First-principles data

According to BLYP, LaNiBi (F-43m) has a longitudinal speed of sound in a polycrystal of 3.453 km/s, a transverse speed of sound in a polycrystal of 1.878 km/s and an elastic Debye temperature of 207.4 K. At the GGA-PBEsol level, orthorhombic SiS2 shows a calculated widest gap near the Fermi level of 2.556 eV and a calculated gap between filled and empty levels of 2.556 eV. According to r²SCAN, CoCrF6 (R-3) (at the lattice parameters of CoWF6) has a net magnetic moment of 0.76 μB/atom. At the GGA-PBEsol level, the La2RuIr3 (10-10) surface (P63/mmc) (film thickness 4.7 Å) shows a surface energy of 1.72 J/m2. According to HSE06+SOC, the interface of Zn0.75Mg0.25S0.5Se0.5 with ZnSe, pseudomorphic on GaAs(001) has an electron barrier from the first layer into the second of -0.121 eV, a hole barrier from the first layer into the second of -0.457 eV, a calculated first layer's gap of 2.896 eV and a calculated second layer's gap of 2.318 eV. According to r²SCAN+rVV10, zinc-blende BP (F-43m) has a static dielectric constant of 8.8. When BP (F-43m) is measured, the static permittivity is 11 (cubic, 298 K). According to r²SCAN+U shifted to the HSE06 gap, NiP3O9 (P-1) has an onset of direct absorption at 10 per μm of 1.60 eV and an efficiency of an ideal solar cell 0.5 μm thick by direct absorption of 30.5 %. At the r²SCAN level, Ga3AlPAs3 (Pmm2) (+1.5% biaxial strain parallel to (001)) shows a lattice constant a of 4.033 Å, a lattice constant b of 4.034 Å, a lattice constant c of 11.07 Å, a density of 4.535 g/cm³, a mean distance to the nearest neighbour of 2.439 Å and a shortest distance from Ga to its first shell of neighbours of 2.411 Å. According to GGA-PBEsol, MgYAu2Hg2 (P-3m1) (at the lattice parameters of MgYAu2Zn2) has a lowest optical phonon at the zone centre (negative if imaginary) of 40.44 cm⁻¹. At the r²SCAN level, SrIn8 (I4/mmm) shows a calculated band gap of 0.00 eV. At the r²SCAN+rVV10 level, Rb4LaNp3Se8 (R-3m) shows a nearest neighbours (Np–Se) of 2.97 Å, a nearest neighbours (La–Se) of 3.01 Å and a nearest neighbours (Rb–Se) of 3.41 Å. At the r²SCAN level, Y4Pd3Ga16 (P4/mmm) shows a field gradient Vzz (Y) of 3.15 ×10²¹ V/m² and a field gradient's asymmetry (Y) of 0.35. According to r²SCAN+rVV10, La3Pt3Bi4 (I-43d) has a field gradient Vzz (La) of 6.41 ×10²¹ V/m², a field gradient's asymmetry (La) of 0.00, a quadrupole coupling size (La) of 31.9 MHz, a highest NQR line (La) of 6.84 MHz, a field gradient Vzz (Bi) of -45.0 ×10²¹ V/m² and a field gradient's asymmetry (Bi) of 0.00. At the r²SCAN with HSE06 band edges level, Co_i in B-Ta2O5 (remark: further charges may be stable) shows a zero phonon line (hole capture at charge +1) of 3.19 eV, a relaxation energy (hole capture at charge +1) of 0.92 eV, a mean phonon energy (hole capture at charge +1) of 54 meV, a lower bound on the Huang Rhys factor (hole capture at charge +1) of 17.0, a classical barrier to nonradiative capture (hole capture at charge +1) of 1.40 eV and an emission peak if radiative (hole capture at charge +1) of 2.27 eV. According to a dielectric-dependent hybrid+SOC, β-Al1.25In0.5Ga0.25O3/β-AlGaO3 on β-Ga2O3(−201) (remark: this method failed a lab check: barrier for holes) has a hole barrier from the first layer into the second of 0.270 eV. According to G0W0 from r²SCAN, CuGe2 (Fm-3m) has a lifetime of electrons at 2 eV by G0W0 of 12.4 fs, an inelastic mean free path of electrons at 2 eV by G0W0 of 18.0 nm, an inelastic mean free path of electrons at 5 eV by G0W0 of 4.3 nm, a lifetime of holes at 2 eV by G0W0 of 11.3 fs and an inelastic mean free path of holes at 2 eV by G0W0 of 10.7 nm. At the an estimate of Ce³⁺'s light (r²SCAN+U ΔSCF and a learned potential's force constants, scaled to measurement) level, LuY2AlO6 (P21/c) shows an estimated energy of Ce³⁺'s 5d-4f emission of 3.12 eV. According to r²SCAN, Zn2SnTe2Se2 (P2) (at 2 GPa) has a lowest optical phonon at the zone centre (negative if imaginary) of 53.02 cm⁻¹. According to r²SCAN, Zr3AlGe5 (Amm2) has a formation energy of -0.64 eV/atom. At the HSE level, Ga2TeSe2 (Cc) shows a calculated least direct gap of 1.91 eV, a calculated band gap with spin-orbit coupling of 1.75 eV and a calculated least direct gap with spin-orbit coupling of 1.75 eV. At the r²SCAN level, LuCu4Al8 (I4/mmm) shows a quadrupole coupling size (Cu) of 11.3 MHz and a highest NQR line (Cu) of 5.93 MHz. According to r²SCAN+rVV10 with HSE06 band edges, Ga vacancy in AgGaTeSe (Cc) (in the growth that favours it most) (remark: further charges may be stable) has a formation energy with Fermi level at valence band top (charge +3) of 2.45 eV, a formation energy with Fermi level at valence band top (charge +2) of 2.34 eV, a formation energy with Fermi level at valence band top (charge +1) of 2.13 eV, a formation energy with Fermi level at valence band top (charge -2) of 2.87 eV and a formation energy with Fermi level at valence band top (charge -3) of 3.94 eV. At the r²SCAN level, YCu2Al (Fm-3m) shows a mean Bader charge (Y) of 1.55 e, a mean Bader charge (Cu) of -0.98 e and a mean Bader charge (Al) of 0.41 e. At the r²SCAN level, La3Rh4Si2 (C2/m) shows a resistivity times mean free path along worst axis of 42.3 ×10⁻¹⁶ Ω m². According to r²SCAN+rVV10 shifted to the HSE06 gap, ZrSnSeS3 (Pmn21) has a refractive index at long wavelengths of 2.93, an electronic permittivity of 8.59, a refractive index at 589 nm of 3.34, a birefringence at long wavelengths of 0.406, a birefringence at 589 nm of 0.771 and an onset of direct absorption at 1 per μm of 1.51 eV. At the r²SCAN level, GaTe (R3m) shows an electron-phonon coupling λ with 0.05 holes per atom in r2SCAN of 0.157, a logarithmic mean energy of the phonons that couple with 0.05 holes per atom in r2SCAN of 10.2 meV, a superconducting temperature by anisotropic theory with 0.05 holes per atom in r2SCAN of 0.0 K and a superconducting temperature with 0.05 holes per atom in r2SCAN of 0.0 K. At the HSE level, Zr3Ni3Sb4 (I-43d) shows a calculated least direct gap of 0.90 eV. At the HSE level, NiAuCu2In8 (I4/mmm) shows a volume of 21.4 Å³/atom. According to r²SCAN, La2Pd3GaAl4 (P-4m2) has a unscreened plasma energy of free electrons of 3.99 eV, a least unscreened plasma energy over polarisations of 2.34 eV, a lowest plasmon of 13.15 eV, a plasmonic quality −ε1/ε2 at 633 nm of 0.39, a sunlight absorbed by an opaque piece of 38 % and a daylight through a 10 nm film of 30 %. According to r²SCAN, ordered Ge0.75Sn0.25 (P-6m2) has a density of 5.409 g/cm³, a mean distance to the nearest neighbour of 2.498 Å, a lattice constant a of 4.175 Å, a lattice constant c of 13.69 Å and a mean distance from the Sn site to its 4 nearest neighbours of 2.657 Å. At the r²SCAN with HSE06 band edges level, Li_i in wurtzite BeSe shows a transition level above valence band (+1/0) of 4.03 eV and a transition level below conduction band (+1/0) of 0.10 eV. According to DD-RSH-CAM, C_i in cubic Dy2O3 (remark: further charges may be stable; 4f levels left out) has a transition level above valence band (+4/+2) of 3.72 eV, a transition level below conduction band (+4/+2) of 3.19 eV, a transition level above valence band (+2/0) of 4.46 eV, a transition level below conduction band (+2/0) of 2.45 eV, a transition level above valence band (0/-1) of 4.81 eV and a transition level below conduction band (0/-1) of 2.10 eV.